Computed values

With PBEsol+DMFT, we obtain for TiNiCuAl in P-6m2 (on the lattice of ZrNiCuAl) a Sommerfeld coefficient γ of 11.372 mJ/(mol K²). With PBEsol+DMFT, we obtain for a (100)-oriented surface of As2BaIrRu in I-4m2 (d_slab = 4.1 Å) a Sommerfeld coefficient γ of 4.825 mJ/(mol K²). With PBEsol+DMFT, we obtain for Fe4Ti3V in P4/mmm a Sommerfeld coefficient γ of 23.008 mJ/(mol K²). With PBEsol+DMFT, we obtain for MAX-phase CGaMo2 (-2% uniaxial strain parallel to [1-100]) a Sommerfeld coefficient γ of 6.272 mJ/(mol K²). With PBEsol+DMFT, we obtain for Rh2Ta in Immm (keeping the TaPt2 lattice) a Sommerfeld coefficient γ of 9.549 mJ/(mol K²). With PBEsol+DMFT, we obtain for Ni3Sr2 in P-3m1 a Sommerfeld coefficient γ of 16.205 mJ/(mol K²). Calculations on nickel diselenide (NiSe2) in Pa-3 with PBEsol+DMFT yield a Sommerfeld coefficient γ of 6.237 mJ/(mol K²). In experiments on NiSe2 (Pa-3), the Sommerfeld coefficient is 8.49 mJ/(mol K²) (by heat capacity). With PBEsol+DMFT, we obtain for CNi6Zn2 in P4/mmm a Sommerfeld coefficient γ of 10.530 mJ/(mol K²). With PBEsol+DMFT, we obtain for NbIrCuAl in F-43m a Sommerfeld coefficient γ of 0.540 mJ/(mol K²). Calculations on B1 titanium carbide (TiC) with PBEsol+DMFT yield a Sommerfeld coefficient γ of 0.680 mJ/(mol K²). Experimentally, it has a Sommerfeld coefficient of 0.51 mJ/(mol K²) (B1 (NaCl type)). Calculations on MnCr in P4/nmm with PBEsol+DMFT yield a Sommerfeld coefficient γ of 9.136 mJ/(mol K²). With PBEsol+DMFT, we obtain for Co4Fe in I4/m a Sommerfeld coefficient γ of 62.70 mJ/(mol K²). With PBEsol+DMFT, we obtain for Co3CuS4Se4 in C2/m a Sommerfeld coefficient γ of 10.58 mJ/(mol K²). Calculations on IrRh in Pmmn with PBEsol+DMFT yield a Sommerfeld coefficient γ of 5.432 mJ/(mol K²). Calculations on ReMoSe4 in Cmmm with PBEsol+DMFT yield a Sommerfeld coefficient γ of 9.666 mJ/(mol K²). Calculations on WC-type MoN in P-6m2 (+1.2% shear strain between [11-20] and [0001]) with PBEsol+DMFT yield a Sommerfeld coefficient γ of 3.010 mJ/(mol K²). Calculations on CrV2MoN4 in P3m1 (P3m1 order with 9% unlike pairs) with PBEsol+DMFT yield a Sommerfeld coefficient γ of 11.464 mJ/(mol K²). With PBEsol+DMFT, we obtain for the (010) surface of Sc2CoAs in Amm2 (10.7 Å film) a Sommerfeld coefficient γ of 13.224 mJ/(mol K²). Calculations on AlNTi2 MAX phase (ε_biax = +0.5% in the (0001) plane) with PBEsol+DMFT yield a Sommerfeld coefficient γ of 5.312 mJ/(mol K²). Measurements on unstrained AlNTi2 (MAX phase, P63/mmc) find a Sommerfeld coefficient of 5.92 mJ/(mol K²) (low-temperature heat capacity). Calculations on B2Fe2Hf in I4/mmm (ε_biax = +0.75% in the (001) plane) with PBEsol+DMFT yield a Sommerfeld coefficient γ of 27.675 mJ/(mol K²). With PBEsol+DMFT, we obtain for CuNi2Sn in I4/mmm a Sommerfeld coefficient γ of 8.656 mJ/(mol K²). With PBEsol+DMFT, we obtain for ZrRu4Al3 in P4/mmm a Sommerfeld coefficient γ of 16.888 mJ/(mol K²). Calculations on Cu3Au-type Pt3V with PBEsol+DMFT yield a Sommerfeld coefficient γ of 43.76 mJ/(mol K²). With PBEsol+DMFT, we obtain for a (111)-oriented surface of BNi6Sn2 in Fm-3m (d_slab = 4.3 Å) a Sommerfeld coefficient γ of 29.628 mJ/(mol K²).